Measured properties

- ThOF2 (LaF3 type (tysonite), P63/mmc, 8 atoms per cell): volume of the conventional unit cell (measured) 103.6 Å³
- PrNi5 (P6/mmm, Z = 1, diffraction): volume of the conventional unit cell (measured) 85 Å³
- Ni3Pt (Pm-3m, Z = 1, 295 K): volume of the conventional unit cell (measured) 48.47 Å³
- YB6 (D2_1 (CaB6 type), Pm-3m, 7 atoms per cell): volume of the conventional unit cell (measured) 67.42 Å³